Computed values

* Pd, biaxial ε_∥ = +0.75%, (001) plane: DFT-r2SCAN product of resistivity and electron mean free path in the ab plane 4.441 10⁻¹⁶ Ω m², ρ_0 × λ (∥ c) 4.491 10⁻¹⁶ Ω m², energy relative to the unstrained structure 0.700 meV per atom, mean biaxial stress (tension positive) 0.789 GPa
* zinc-blende BP, biaxial ε_∥ = -1.5%, (111) plane: GFN1-xTB (tight binding) average electron effective mass 0.52 m_0; vs measured: unstrained BP (zincblende, F-43m): electron mass = 0.67 m_e (300 K)
* YScIn2AlN5 [Imm2]: DFT-PBE (remark: doubtful) directional harmonic mean hole mass ⟨1/m_h*⟩⁻¹ 0.511 m_0
* Na3PO2S2 [Cmc21]: r2SCAN+rVV10 magnetization M 0.0 μB/atom
* Ni₃Fe₂Mn [Pmmm, No. 47]: DFT-PBEsol magnetization M 1.5 μB/atom
* CuAu-ordered GaAlAs2 [P-4m2], +1.6% uniaxial strain along [001], other dimensions held: HSE06@PBE theoretical bandgap 1.7 eV
* CoMoP₂ [P6₃/mmc, No. 194]: DFT-r2SCAN magnetization M 0.0 μB/atom
* Sr₂MnO₄H [P2₁, No. 4], double counting: following, kelvin: 600: PBEsol+DMFT at 600 K, paramagnetic band gap of the paramagnetic state from DMFT 1.3 eV, maximum single-axis long-lived local moment of the paramagnetic phase from DMFT 3.8 μB, highest DMFT-calculated instantaneous local moment along the quantization axis 3.92 μB
* PbRb₂Cl₆ [Fm3̄m, No. 225]: GW (G0W0 from PBE) theoretical direct band gap 2.871 eV
* Mn2FeCl6 [P42/mnm], transition: Néel: r2SCAN+U fit to orders, Monte Carlo T_N from exchange constants fitted to spin-configuration energies 91 K
* Co₄Nb₃Si₄ [Immm, No. 71]: DFT-PBE density 7.20 g/cc, energy relative to the most stable decomposition products 71 meV per atom, cohesion energy 6.04 eV/atom, electronic density of states at the Fermi level N(E_F) 0.56 per eV per atom
* TaSr₂SbO₆ [R3̄, No. 148]: DFT-r2SCAN E_f -2.7 eV/atom
* B33 ZrNi [Cmcm]: DFT-PBEsol bulk resistivity at room temperature 32 μΩ cm; vs measured: ZrNi (amorphous): resistivity = 184 μΩ cm (metallic glass)
* Nd2Ti2O7 [P-1]: DFT-r2SCAN E_f -3.6 eV/atom
* ZrYCl₂ [R3m, No. 160], sheet, 1 ML: DFT (LDA) cleavage energy 0.2 J/m^2
* SnLiNa₂ [F4̄3m, No. 216]: DFT-r2SCAN volume per atom 24 Å³/atom
* BN [P6̄m2, No. 187], biaxial ε_∥ = -1.5%, (0001) plane: GW (G0W0 from PBE) theoretical bandgap 6.1 eV; vs measured: unstrained BN (P-6m2): optical gap = 6.04 eV (deep-UV cryogenic micro-photoluminescence of the exciton)
* CoPb2TeO6 [Fm-3m]: revTPSS (remark: not the ground state) magnetization M 0.3 μB/atom
* KCuO2 [Cmcm], temperature: 300: Boltzmann equation in r2SCAN mean κ_lat at room temperature obtained by solving the phonon Boltzmann equation with r2SCAN force constants 6.24 W/mK
* Al₂GaInN₄ [Pm, No. 6], neutral nitrogen vacancy (site 3 of 4), periodic cell with 32 atoms: AM05 (remark: doubtful: the moment doesn't fit the electron count, so bands are partly filled on this k-mesh) net spin magnetization integrated over the cell 0.690 μB, maximum local spin moment 0.159 μB
* MnWP₂ [P6₃/mmc, No. 194]: DFT-r2SCAN maximum local magnetic moment 2.71 μB, magnetization 0.00 T, absolute value of the spin polarization at E_F 0.0 %, energy of the lowest non-ferromagnetic order relative to the ferromagnetic state -31 meV per magnetic atom
* Cu₅Li₉Si₅ [R3m, No. 160]: DFT-r2SCAN smallest eigenvalue of the plasma frequency tensor 4.62 eV, solar absorption efficiency of a flat surface 37 %, plasmonic quality factor −ε_1/ε_2 at 532 nm 0.00, optical reflectance for 532 nm light 16 %, T_vis (daylight, 10 nm thick film) 76 %, reflectance contrast between polarisations at 532 nm 12 points
* SrNi2F6 [R32]: DFT-r2SCAN magnetization M 0.0 μB/atom
* GaAlNAs [R3m], Te substituting for As, 1 in 7: DFT-PBE cell length a 3.673 Å, lattice parameter c 18.12 Å, mean dopant-site bond length (CN = 4) 2.596 Å, volume change per atom 2.954 %
* Nb₃ScO₆ [P6₃22, No. 182]: DFT-r2SCAN (remark: without LO-TO splitting) maximum zone-center phonon frequency (no LO-TO splitting) 708 cm-1
* Al₂GaP₂As [I4̄m2, No. 119]: GW (G0W0 from PBE) theoretical direct band gap 2.482 eV
* CdZnO2 [P-4m2]: MACE-MPA-0 (machine-learned potential) volume per atom 15 Å³/atom
* rutile GeO₂: DFT-r2SCAN theoretical bandgap 2.4 eV; vs measured: optical gap = 5.35 eV (rutile, direct-allowed transition)
* TiZrO₄ [Pc, No. 7]: DFT-r2SCAN magnetization M 0.0 μB/atom
* γ-AlTi [P4/mmm, No. 123], biaxial ε_∥ = +1.5%, (001) plane: DFT-r2SCAN lowest Γ-point phonon frequency excluding acoustic modes (imaginary reported as negative) 280.2 cm-1, ρ_ph(300 K) in the ab plane 15.64 μΩ cm, phonon resistivity ρ_ph parallel to c at room temperature 26.54 μΩ cm, electron-phonon coupling strength λ 0.395, conduction-electron mean free path at room temperature 5.801 nm; vs measured: unstrained AlTi (phase not stated): resistivity = 48.5 μΩ cm (fused sample)
* BiOI, sheet, +3% uniaxial strain along a shortest lattice vector, other dimensions held: PBE0@PBE theoretical direct band gap 3.360 eV
* HfRaSeS₂ [Ima2, No. 46]: r2SCAN+rVV10 magnetization M 0.0 μB/atom